First-principles data

YBi2TaO8 (Cmmm) was studied in r²SCAN, where its CIELAB lightness equals 50, its colour parameter a* equals -7, its color parameter b* equals -3 and its colour coordinate C* (CIELAB) equals 7.

Within r2SCAN+rVV10, 1L-WSSe (Se side down) on a ZrN(100) electrode is found to have an unrelaxed W_sep of 0.875 J/m^2, an interfacial separation d_int of 3.047 angstrom, a WF of the contact of 2.158 eV and a vacuum-level shift ΔE_vac upon sheet adsorption of 2.156 eV.

HfTiN2 (C2/m) was studied in PET-OMat-S (machine-learned potential), where its frequency of the lowest Γ-point optical mode (negative values denote imaginary frequencies) equals 118.3 1/cm.

Within r²SCAN, rhombohedral AlRh4Ti2Y (R-3m, no. 166) is found to have an interband ε2 at 3 eV of 16 and an interband ε2 at 5 eV of 10.

cubic GaTi7N2 (Fm-3m, no. 225) was studied in r²SCAN, where its volume dependence of the magnetic moment, ∂ln m/∂ln V equals 0.33.

orthorhombic Ga3Au2Pd (Pmc21, no. 26) was studied in r²SCAN, where its formation energy per atom equals -0.3 eV atom⁻¹.

Within r²SCAN, rhombohedral CaGa2O7B2 (R32, no. 155) is found to have a basal-plane hole effective mass of 41 m₀ and a c-axis hole effective mass of 12 m₀.

Within r2SCAN + spin-orbit coupling, tetragonal ZnMgSi2P4 (I-4, no. 82) is found to have an intrinsic conductivity per unit relaxation time (σ/τ) at T = 900 K of 0.00031 ×10¹⁸ per Ω m s.

monoclinic HgLa3O2 (C2/m, no. 12) was studied in r²SCAN, where its formation energy per atom equals -2.2 eV atom⁻¹.

Within r²SCAN, tetragonal Rh5MgCa2Si2 (P4/mbm, no. 127) is found to have a partial DOS of Ca 3d states at EF per eV and Ca atom of 0.15, a partial DOS of Rh 4d states at EF per eV and Rh atom of 0.42 and a partial DOS of Si 3p states at EF per eV and Si atom of 0.28.

BN (F-43m) was studied in r²SCAN, where its static relative permittivity equals 7. In experiments on it, the static permittivity is 7.1 (300 K, infrared reflectivity).

Within r²SCAN, orthorhombic GaPd2La2 (Immm, no. 71) is found to have an ε1 at 633 nm of -3.3 and an ε″(633 nm) of 19.

Within r²SCAN, HfCuGa2 (P4/mmm) is found to have a CIELAB lightness of 77, a colour parameter a* of -3, a color parameter b* of -2 and a colour coordinate C* (CIELAB) of 3.

Within r²SCAN, orthorhombic CmCr2B6 (Immm, no. 71) is found to have a mean atomic basin volume of curium from Bader analysis of 16.5 Å^3, a mean Bader atomic volume of chromium of 8.5 Å^3 and a mean Bader atomic volume of boron of 8.2 Å^3.

Within r²SCAN, monoclinic Zn24Se6S17 (Pm, no. 6) is found to have a V/N of 20 A^3/atom.

Y4GeSiS2 (I-4m2) was studied in r²SCAN, where its unscreened Drude plasma energy equals 2.02 eV, its lowest bulk plasmon energy equals 16.50 eV, its opaque-surface solar absorptance α_sol equals 60 %, its daylight transmission at 10 nm thickness equals 43 %, its width of the hyperbolic region equals 0.00 eV and its mean imaginary part of the interband dielectric function from 800 to 2500 nm equals 16.

tetragonal SnNiAg2 (P4/mmm, no. 123) was studied in BLYP, where its V/N equals 18 A^3/atom.

Within r2SCAN+rVV10 with HSE06 band edges, tetragonal BaCu2O2(001) with a cubic BaO(100) overlayer is found to have a valence band offset ΔEv (positive if lower in BaCu2O2) of -1.01 eV and a conduction band offset ΔEc (positive if lower in BaCu2O2) of -0.367 eV.

Within r²SCAN, Pt (R-3m) is found to have a NN Pt–Pt separation of 2.75 angstrom.

Within r²SCAN, monoclinic GaInSe3 (Cc, no. 9) is found to have a mean clamped-ion dielectric constant of 6.915 and a static refractive index n(0) averaged over directions of 2.630.

triclinic C18H16Cl4N2O2 (P-1, no. 2) was studied in r2SCAN+rVV10, where its E_hull equals 294 meV/atom, its cohesive energy (E_coh) equals 4.84 eV atom⁻¹ and its crystal density equals 1.65 g/cm3.

Within PET-OMat-S (machine-learned potential), tetragonal PdTa (P4/nmm, no. 129) (biaxially strained by -1.5% in the (001) plane) is found to have a frequency of the lowest Γ-point optical mode (negative values denote imaginary frequencies) of 123.6 1/cm.

Within r²SCAN, chalcopyrite ZnGeSb2 (biaxially strained by +3% in the (001) plane) is found to have an out-of-plane strain ε⊥ for the (001) orientation of -2.807 %.

Within PBEsol+DMFT at 600 K with a fixed double counting, paramagnetic, cubic Cu3Zr3O (Fd-3m, no. 227) is found to have a paramagnetic DMFT band gap of 0.0 eV, a DMFT mass enhancement of 1.00, a DMFT Sommerfeld coefficient Cel/T per formula unit of 11.5 mJ/(mol K²), a DMFT instantaneous local magnetic moment of 0.399 μ_B and a local magnetic moment at long times in dynamical mean-field theory of 0.01 μ_B.